{"compound": "tetragonal intermetallic Ta₂AuBe₂", "space_group": "P4/mbm", "system": "element: Au", "method": "PBEsol, harmonic", "ratio of the lowest phonon gap's upper edge to its lower (1 if there is no gap) by PBEsol": 2.94, "zero-point energy by PBEsol [meV per atom]": 54.8, "vibrational entropy at 298 K by PBEsol [J/(mol K)]": 130.0, "mean frequency of Au's vibrations by PBEsol [cm⁻¹]": 123, "mean force constant of Au by PBEsol [N/m]": 197, "root-mean-square displacement of Au along one axis at 0 K by PBEsol [Å]": 0.0275}
{"compound": "half-Heusler BiNiSc", "method": "PET-OMAD-S (machine-learned potential)", "mean linear thermal expansion coefficient at 300 K [10⁻⁶/K]": 11.27, "mean Grüneisen parameter at 300 K": 1.583, "heat capacity at constant pressure at 300 K [J/(mol K)]": 71.88, "entropy at 298.15 K [J/(mol K)]": 101.88}
{"compound": "trigonal cesium hexafluoroarsenate (CsAsF₆)", "space_group": "P3m1", "system": "temperature: 300", "method": "PET-MAD, anharmonic (SCPH), at 300 K, on a structure that the potential relaxed and DFT didn't", "volume at 300 K by SCPH in a learned potential [Å³ per atom]": 21.16, "vibrational entropy at 300 K by SCPH in a learned potential [J/(mol K)]": 228.8}
{"compound": "tetragonal PaPd₂Ge₂ (protactinium palladium germanide)", "space_group": "I4/mmm", "system": "element: Ge", "method": "PBEsol, harmonic", "ratio of the lowest phonon gap's upper edge to its lower (1 if there is no gap) by PBEsol": 1.04, "zero-point energy by PBEsol [meV per atom]": 25.9, "vibrational entropy at 298 K by PBEsol [J/(mol K)]": 197.5, "mean frequency of Ge's vibrations by PBEsol [cm⁻¹]": 184, "mean force constant of Ge by PBEsol [N/m]": 170, "root-mean-square displacement of Ge along one axis at 0 K by PBEsol [Å]": 0.0419}
{"compound": "delafossite copper gallium oxide (CuGaO2)", "method": "PET-OMAD-S (machine-learned potential)", "mean linear thermal expansion coefficient at 300 K [10⁻⁶/K]": 7.197, "mean Grüneisen parameter at 300 K": 1.115, "heat capacity at constant pressure at 300 K [J/(mol K)]": 78.60, "entropy at 298.15 K [J/(mol K)]": 86.48, "experimental value": "standard entropy = 83.3 J/(mol K) (298 K)"}
{"compound": "cubic intermetallic La₄PdTl₁₂", "space_group": "Im3̄m", "method": "r2SCAN, quasi-harmonic to first order, at constant pressure, with the electrons' part, if any", "heat capacity at constant pressure at 300 K by r2SCAN [J/(mol K)]": 442}
{"compound": "Mn2Ge3O8", "space_group": "R-3m", "method": "harmonic phonons (r2SCAN+U+rVV10, with PBEsol+U's Born charges)", "ratio of the lowest phonon gap's upper edge to its lower (1 if there is no gap) by r2SCAN+U": 1.01, "zero-point energy by r2SCAN+U [meV per atom]": 74.6, "vibrational entropy at 298 K by r2SCAN+U [J/(mol K)]": 205, "harmonic heat capacity at 298 K by r2SCAN+U [J/(mol K)]": 235}
{"compound": "zircon-type lutetium phosphate (LuPO4)", "space_group": "I4₁/amd", "method": "PET-OMAD-S (machine-learned potential)", "lowest optical phonon at the zone centre (negative if imaginary) [cm⁻¹]": 95.70, "mean linear thermal expansion coefficient at 300 K [10⁻⁶/K]": -0.679, "thermal expansion coefficient across the c axis at 300 K [10⁻⁶/K]": 0.201, "thermal expansion coefficient along the c axis at 300 K [10⁻⁶/K]": -2.439, "mean Grüneisen parameter at 300 K": -0.090, "heat capacity at constant pressure at 300 K [J/(mol K)]": 103.98, "experimental value": "linear thermal expansion coefficient = 6.2 10⁻⁶/K (zircon, 293 to 1273 K, dilatometer), linear thermal expansion coefficient = 6 10⁻⁶/K (in the basal plane, 298 to 1273 K, high-temperature powder XRD), linear thermal expansion coefficient = 7.2 10⁻⁶/K (along c, 298 to 1273 K, high-temperature powder XRD), heat capacity = 99.72 J/(mol K) (298.15 K, fit to adiabatic and drop calorimetry)"}